First-principles data

DFT-PBE run on α-CsCl, at 1.5 GPa finished: calculated Eg (direct) = 5.801 eV; vs experimental value: CsCl (Pm-3m) at ambient pressure: band gap = 8.4 eV (approximate, exciton absorption not clearly separated, optical absorption)
DFT-PBEsol run on GaBP2 (P-4m2) finished: calculated Eg (direct) = 0.626 eV
DFT-r2SCAN run on AlBN2 (P-4m2), +4.5% shear strain between [001] and [100] finished: calculated Eg (direct) = 3.657 eV
HSE06@PBE run on GaAlO3 (R3m, no. 160), +1% biaxial strain parallel to (0001) finished: calculated Eg (direct) = 3.745 eV; vs experimental value: GaAlO3 (alloy, R-3c): band gap = 6.45 eV (film, XPS energy-loss onset)
PBE0@PBE run on SrB2SnO6 (R-3, no. 148), same cell size and shape as CaB2SnO6 finished: calculated Eg (direct) = 7.591 eV
HSE06@PBE run on hexagonal La2O2S, at 2 GPa finished: calculated Eg (direct) = 4.895 eV
PBE0 run on ordered Si0.5Ge0.25Sn0.25 (Pmm2, no. 25), +2.25% biaxial strain parallel to (001) (remark: doubtful: the step to a band edge, which was taken from another method's bands, may not hold here) finished: calculated Eg (direct) = 1.510 eV
mBJ run on β-Li3Sb finished: calculated Eg (direct) = 3.090 eV; vs experimental value: Li3Sb (Fm-3m): smallest direct gap = 3.1 eV (film, optical)